First-principles data

[r2SCAN+U+rVV10] K2TlTiBr6 [P-1]: calculated smallest direct gap = 1.69 eV, calculated E_gap with SO coupling = 1.58 eV
[HSE06 hybrid DFT] TlMn(SO4)2 [P-1, #2]: calculated smallest direct gap = 2.77 eV, calculated E_gap with SO coupling = 2.77 eV
[HSE06 hybrid DFT] zincospiroffite (Zn2Te3O8): calculated smallest direct gap = 4.75 eV, calculated E_gap with SO coupling = 4.72 eV, calculated min. direct gap (incl. SOC) = 4.72 eV; vs lab value: band gap = 3.75 eV (single crystal, optical absorption)
[HSE06 hybrid DFT] YbGeBr4 [P2/m]: calculated smallest direct gap = 1.98 eV, calculated E_gap with SO coupling = 1.38 eV, calculated min. direct gap (incl. SOC) = 1.38 eV
[r2SCANh] Tl3MoNF5 [P1, #1]: calculated smallest direct gap = 2.62 eV, D_calc = 7.14 g/cm^3, signed distance to the hull of all other phases (positive above) = 19 meV atom⁻¹
[HSE06 hybrid DFT] C3H10N2TeZn [Pbcm]: calculated smallest direct gap = 4.33 eV, calculated E_gap with SO coupling = 4.19 eV, calculated min. direct gap (incl. SOC) = 4.19 eV
[HSE06+D3] YAgP2S6 [P-31c, #163]: calculated smallest direct gap = 3.21 eV, D_calc = 3.50 g/cm^3, signed distance to the hull of all other phases (positive above) = 8 meV atom⁻¹
[r2SCAN meta-GGA] YScPt2Sb2 [Pm]: calculated smallest direct gap = 0.68 eV, calculated E_gap with SO coupling = 0.52 eV